r2SCAN run on LaMnCoSi2 in I-4m2 finished: K0 = 98 GPa
r2SCAN run on MgB2O(OH)6 in P42/n finished: volume = 7 Å^3/atom [experimental value: MgB2O(OH)6 (P42): volume 7.42 Å³/atom (diffraction)]
r2SCAN run on Mg14ZnAl in Amm2 finished: imaginary part of the interband dielectric function at 3 eV = 2.7, imaginary part of the interband dielectric function at 5 eV = 0.51
r2SCAN run on Rb2WMoN4 in I-4 finished: W–N nearest-neighbor distance = 1.88 Å, Mo–N nearest-neighbor distance = 1.89 Å, Rb–N nearest-neighbor distance = 3.21 Å
r2SCAN run on Ca6Zn2N in Fm-3m finished: number of electrons outside the atoms per formula unit = 0.56
PET-OMat-S (machine-learned potential) run on Mg3Y3IrSi2 in P-62m finished: K0 = 77 GPa
HSE06 with spin–orbit coupling run on scandium niobate in C2/m, electron carriers finished: Seebeck coefficient (1e+18 cm⁻³ doping, 600 K) = -602 μV K⁻¹, Seebeck coefficient (1e+19 cm⁻³ doping, 600 K) = -405 μV K⁻¹, Seebeck coefficient (1e+20 cm⁻³ doping, 600 K) = -215 μV K⁻¹, Seebeck coefficient (1e+21 cm⁻³ doping, 600 K) = -70 μV K⁻¹
PBEsol+U run on Li2EuSiO4 in P3_121 finished: C11 = 164 GPa, C12 = 54.5 GPa, C13 = 55.8 GPa, C33 = 195 GPa, C44 = 58.9 GPa, C14 = 8.1 GPa
r2SCAN+rVV10 run on Cu3ZrTe4 in P-43m finished: Te 5p PDOS per atom integrated over occupied states = 4.5, occupied Te 5p band center relative to the Fermi level = -2.44 eV
r2SCAN run on Li2Cd5O5 in C2/m finished: color coordinate L* = 53, CIE a* = -3, CIELAB b* = -1, CIELAB chroma C* = 3
r2SCAN run on Ba3Hf2ZrO9 in P-3m1 finished: average self-force constant of Ba = 96 N/m, average self-force constant of Hf = 361 N/m, average self-force constant of Zr = 348 N/m, average self-force constant of O = 164 N/m
r2SCAN run on PtSc6O12 in R-3 finished: mean phonon frequency ⟨ω⟩ for Pt atoms = 202 cm-1, mean phonon frequency ⟨ω⟩ for Sc atoms = 260 cm-1, mean phonon frequency ⟨ω⟩ for O atoms = 427 cm-1
r2SCAN run on sodium orthostannate in P-1 finished: bulk modulus divided by modulus of rigidity = 2.02, longitudinal speed of sound = 5.11 km/s, speed of sound (transverse waves) = 2.79 km/s, average acoustic velocity = 3.11 km/s, characteristic Debye temperature Θ = 377 K, amorphous limit of the lattice thermal conductivity = 0.99 W m⁻¹ K⁻¹
r2SCAN+U run on CrP2O6 in C2/c finished: pressure coefficient of the band gap dE_g/dP = -87.5 meV/GPa, calculated volume deformation potential of the band gap aV = 3.38 eV, calculated change in the smallest direct energy gap per unit volumetric strain = 3.38 eV, d ln μ/d ln V of the magnetic moment μ = 0.05, K = 38.6 GPa
SevenNet-0 (machine-learned potential) run on Ti2PtAl3 in R-3m finished: min. optical phonon freq. at Γ (imag. as negative) = 81.07 cm-1
r2SCAN run on heideite (FeTi2S4) finished: Fe 3d projected DOS at the Fermi level (states/eV per Fe atom) = 0.46, Ti 3d projected DOS at the Fermi level (states/eV per Ti atom) = 0.94, S 3p projected DOS at the Fermi level (states/eV per S atom) = 0.073
r2SCAN+rVV10 run on C10H14N8NiO2 in C2/m finished: DOS effective mass md* of the conduction band = 3.7 m_0, electron effective density of states (Nc) at 300 K = 1.8e+20 cm⁻³, energy offset of the next same-spin conduction band = 0.14 eV, energy offset to the CBM of the other spin channel = 1.28 eV, hole mass = 1.9 m_0, valence band DOS mass = 5.4 m_0
r2SCAN+rVV10 run on CsTlOsCl6 in C2 finished: net magnetization = 0.0 Bohr magnetons per atom
r2SCAN+rVV10 run on CaCrC in P4/nmm finished: Ca 3d projected DOS at the Fermi level (states/eV per Ca atom) = 0.31, Cr 3d projected DOS at the Fermi level (states/eV per Cr atom) = 0.72, C 2p projected DOS at the Fermi level (states/eV per C atom) = 0.14
r2SCAN+rVV10 with HSE06 band edges run on tetragonal InGaAs2 (001) [zincblende (100)]/trigonal CaMg2As2 (10-11) heterointerface finished: valence band discontinuity ΔEv (positive if higher in InGaAs2) = 0.26 eV, conduction band discontinuity ΔEc (positive if higher in InGaAs2) = -1.02 eV
r2SCAN+U run on MgMnSiO5 in P-1, at 300 K finished: median MFP of heat-carrying phonons = 2.5 nm, median phonon group velocity (heat-carrying modes) = 2.8 km/s, τ_median of heat-conducting phonons = 0.94 ps
PBE0 run on boron nitride in F-43m, O_N–C_B pair finished: (2+/1+) thermodynamic transition level above the valence band edge = 2.23 eV, (1+/0) thermodynamic transition level above the valence band edge = 4.55 eV, acceptor ionization energy (0/1-) = 6.02 eV
r2SCAN+U shifted to the HSE06 gap run on MgCrAs2O7 in P2_1/c finished: direct absorption onset at α = 1 μm⁻¹ = 3.49 eV, calculated absorption threshold measured from the band-gap energy = 0.73 eV, direct absorption onset at α = 10 μm⁻¹ = 6.42 eV, direct absorption coefficient at 589 nm = 0.00 per μm, η_max of an ideal 0.5 μm thick solar cell (direct transitions only) = 2.0 %
r2SCAN+rVV10 run on Y4GeTe2Se in P2/m (remark: metallic, and in good metals electrons carry most of the heat) finished: bulk modulus divided by modulus of rigidity = 1.60, longitudinal speed of sound = 4.70 km/s, speed of sound (transverse waves) = 2.74 km/s, average acoustic velocity = 3.04 km/s, characteristic Debye temperature Θ = 303 K, amorphous limit of the lattice thermal conductivity = 0.63 W m⁻¹ K⁻¹
r2SCAN with HSE06 band edges run on ordered Mg0.75Zn0.25O in P-43m, point defect Li_Mg, in the growth that favours it most (remark: further charges may be stable) finished: E_form at the VBM (q = 0) = 1.28 eV, E_form at the VBM (q = -1) = 3.06 eV
PET-OMAD-S (machine-learned potential) run on VTa4 in R-3m finished: min. optical phonon freq. at Γ (imag. as negative) = 91.38 cm-1
r2SCAN run on Hf3NiIr2Ga2Al in Amm2 finished: C11 = 231 GPa, C12 = 135 GPa, C13 = 139 GPa, C22 = 303 GPa, C23 = 120 GPa, C33 = 302 GPa
LDA run on Cd3SnSe4 in I-42m finished: formation energy = -0.4 eV per atom
r2SCAN run on VRuO4 in Cmmm, on the lattice of TaRuO4 finished: N(E) within ~0.2 eV of EF = 0.626 states/eV per atom, degree of spin polarisation around EF = -52.57 %, largest on-site spin moment = 1.319 Bohr magnetons
r2SCAN run on V4C2PS in P-6m2 finished: color coordinate L* = 77, CIE a* = -4, CIELAB b* = 8, CIELAB chroma C* = 9
r2SCAN+U run on LaCrSeO6 in P-31c finished: largest on-site spin moment (sphere-integrated) = 2.37 Bohr magnetons
r2SCAN run on Zr6IrIn2 in P-62m finished: volume = 22 Å^3/atom